{"formula": "InAgTe2", "sg": "P-4m2", "xc": "r2SCAN+rVV10", "volume [Å³/atom]": 33, "experimental value": "InAgTe2 (I-42d): volume 33.02 Å³/atom (diffraction)"}
{"formula": "Cu5IrMg6", "sg": "Cmmm", "xc": "r²SCAN", "elastic constant (C44) [GPa]": 68.0, "elastic constant (C55) [GPa]": 70.3, "elastic constant (C66) [GPa]": 8.6}